an estimate of Ce³⁺'s light (PBEsol ΔSCF and a learned potential's force constants, scaled to measurement) run on orthorhombic gadolinium dioxycarbonate (Cmcm) finished: estimated Eem (Ce³⁺, 5d→4f) = 3.10 eV
r2SCAN meta-GGA run on orthorhombic NaW2O5(AsO4) (P2_12_12_1) finished: pressure coefficient of the band gap dE_g/dP = 8.3 meV/GPa, computed band gap volume deformation potential = -0.40 eV, computed rate of change of the minimum vertical gap with the natural logarithm of volume = -0.40 eV, B = 48.5 GPa
r2SCAN meta-GGA run on triclinic Na2Se2O7 (P-1) finished: 4p orbital population per Se atom (occupied states) = 1.5, mean energy of the filled selenium 4p states measured from the valence band edge = -5.08 eV, 2p orbital population per O atom (occupied states) = 4.9, mean energy of the filled oxygen 2p states measured from the valence band edge = -2.03 eV
r2SCAN meta-GGA run on hexagonal lanthanum carbonate fluoride (P-62m) finished: bulk-to-shear modulus ratio = 2.56, speed of longitudinal sound waves = 5.97 km s⁻¹, transverse sound velocity = 3.02 km s⁻¹, average elastic wave velocity vm = 3.39 km s⁻¹, Debye temperature = 435 K, minimum lattice thermal conductivity = 1.2 W/mK
r2SCAN+rVV10 run on rhombohedral rubidium calcium chloride Rb6CaCl8 (R-3) finished: effective mass of conduction electrons within the a–b plane = 0.50 mₑ, electron mass parallel to the c-axis = 0.46 mₑ
r2SCAN meta-GGA run on YAuZn2Al (Imm2) finished: resistivity–mean free path product along the worst axis = 13.8 ×10⁻¹⁶ Ω m²
r2SCAN+rVV10 run on orthorhombic Ni2CuSn intermetallic (Pmmm) finished: computed band gap Eg = 0.00 eV
r2SCAN+rVV10 run on cubic TiN(100) on cubic SrO(100) (remark: this method failed a lab check: work of separation) finished: work of separation W_sep = 0.752 J/m²
r2SCAN + SOC run on hexagonal ordered Ba0.5Sr0.5As (P-62m), conduction electrons (remark: The undoped crystal's own electrons and holes change the coefficient by 10 μV/K or more up to 10¹⁸ per cm³ at 600 K and up to 10¹⁹ at 900 K, and the second set's often at heavier doping and lower temperature too. Those values hang on the gap, and on giving electrons and holes the same relaxation time. r2SCAN usually makes a gap too narrow. HSE06 gives these bands a gap of 0.82 eV) finished: maximum PF/τ at room temperature = 23 ×10¹⁰ W/(m K² s), maximum PF/τ at 600 K = 53 ×10¹⁰ W/(m K² s), maximum PF/τ at 900 K = 76 ×10¹⁰ W/(m K² s)
r2SCAN+rVV10 run on non-crystalline (HfO2)0.809(La2O3)0.093(SiO2)0.098 (remark: a learned potential made the glass; this method failed its lab check; its conductivities tend to be low) finished: Allen–Feldman (AF) thermal conductivity at room temperature = 0.776 W/mK, thermal diffusivity at room temperature = 0.323 mm²/s
PET-OMat-S (machine-learned potential) run on hexagonal cadmium tungsten nitride CdWN2 (P6_3mc), constrained to the ZnWN2 lattice (remark: without LO-TO splitting) finished: ω_max(Γ) = 996 cm^-1
r2SCAN meta-GGA run on tetragonal Ag6CrSiO8 (I4_1/amd) finished: real permittivity ε′ at 633 nm = 8.6, imaginary part of the relative permittivity at 633 nm = 2.5
mBJ run on rhombohedral Cu3NbSe3Te (R3m) finished: threshold energy for strong absorption (10 per micrometer) = 2.040 eV, reflectance at 589 nm = 36.27 %, real refractive index (589 nm) = 3.900, extinction coefficient k at 589 nm = 0.684, real refractive index (193 nm) = 1.977, extinction coefficient k at 193 nm = 1.518
optB88-vdW+U run on ScCoSi (P4/nmm), on the lattice of LuCoSi finished: average DOS within approximately ±0.2 eV of the Fermi level = 0.797 states/eV per atom
r2SCAN+rVV10 with HSE06 band edges run on AgMg(110) on an YOF(0001) substrate finished: electron barrier height = 1.82 eV
r2SCAN meta-GGA run on monoclinic silver bismuth sulfide Ag5BiS6 (C2/m) finished: Fermi-level DOS including spin-orbit effects = 0.44 per eV per atom
HSE06 hybrid DFT run on rhombohedral barium strontium rhodium oxide Ba3SrRhO6 (R-3c) finished: computed band gap Eg = 1.43 eV
r2SCAN meta-GGA run on Nb2V2C3 (C2/m), (101) surface finished: WF = 3.61 eV
HSE06 + SOC run on In0.625Ga0.375As0.4375P0.5625/InP heterostructure (substrate: InP(110)) finished: conduction band step from the first layer to the second layer = 0.147 eV, valence band step from the second layer to the first layer = 0.268 eV, computed band gap of the first layer = 0.969 eV, computed band gap of the second layer = 1.384 eV
r2SCAN meta-GGA run on tetragonal copper tin arsenide Cu5SnAs (P4/mmm) finished: Fermi-level DOS including spin-orbit effects = 0.26 per eV per atom
DFT (PBEsol) run on alpha-BeH2 (Ibam) finished: a = 3.993 Å, cell length b = 8.753 Å, lattice constant c = 7.540 Å [lab value: a = 4.16, b = 9.082, c = 7.707 Å (diffraction, on the paper's own axes)]
MACE-MPA-0 (machine-learned potential) run on V3InO6 (R3) finished: lowest Γ-point phonon frequency excluding acoustic modes (imaginary reported as negative) = 133.5 cm^-1
r2SCAN meta-GGA run on tetragonal TiAgZnIn intermetallic (P4mm) finished: ΔEf = -0.14 eV/atom
HSE06 hybrid DFT run on rhombohedral HgZn3SeTe3 (R3m) finished: computed band gap Eg = 0.72 eV